ordered ZnTe0.25Se0.75 [P-43m, cubic]; LDA (remark: doubtful); mean electronic relative permittivity 8.225; long-wavelength refractive index (mean over directions) 2.868
WSb2O6 [P2_1/c, monoclinic]; r²SCAN+rVV10 (remark: without LO-TO splitting); highest zone-center phonon frequency 969 cm-1; vs expt.: WSb2O6 (P-1): highest zone-centre phonon 884 cm⁻¹ (nanostructure, 295 K, Raman)
AgBiSiTe4 [I-4, tetragonal]; r²SCAN+rVV10; density 6.65 g/cm³; energy above competing phases 163 meV/atom; cohesive energy 2.95 eV/atom; states at Fermi level 0.25 per eV per atom
NaBiSe2 [R-3m, rhombohedral]; HSE06; calculated band gap 1.73 eV
rocksalt LaP [Fm-3m, cubic]; r²SCAN+rVV10; density 5.09 g/cm³; cohesive energy 5.71 eV/atom; vs expt.: density 5.22 g/cm³, cohesive energy 1050 kJ/mol, or 5.441 eV per atom (heats of formation)
SrGe2O [P6_3mc, hexagonal]; r²SCAN with independent particles and r²SCAN's gap; electronic permittivity by independent particles 10.58; spread of the onset of absorption between polarisations 1.45 eV
AgCd2AlTe4 [I-42m]; DD-r²SCANH with spin-orbit coupling; excess of the least direct gap over the band gap by DD-r2SCANH 0.00 eV
HfTe [P-6m2, hexagonal]; r²SCAN; density 10.87 g/cm³; energy above competing phases 35 meV/atom; cohesive energy 5.12 eV/atom; states at Fermi level 0.09 per eV per atom
ZrTi2C3 [P-3m1, trigonal]; r²SCAN; density of states within about 0.2 eV of the Fermi level 0.132 states/eV per atom
CuAu-type In0.5Ga0.5P; GGA-PBEsol; shear modulus (Hill average) 40.45 GPa; Young's modulus (Hill average) 102.8 GPa; elastic constant C11 135.8 GPa; elastic constant C12 30.21 GPa; elastic constant C13 56.46 GPa
B2 CoAl [Pm-3m], at 5 GPa; GGA-PBEsol; volume 11.0 Å³/atom
rock-salt NaF [Fm-3m]; GGA-PBEsol; calculated band gap 6.18 eV; vs expt.: band gap 11.5 eV (approximate)